GdCo5 (P6/mmm, by magnetisation measurements) by measurement -> direction of the moments along c
Mn3Ge (P63/mmc, at 10 K, by polarised neutron diffraction, on a single crystal) by measurement -> direction of the moments in the basal plane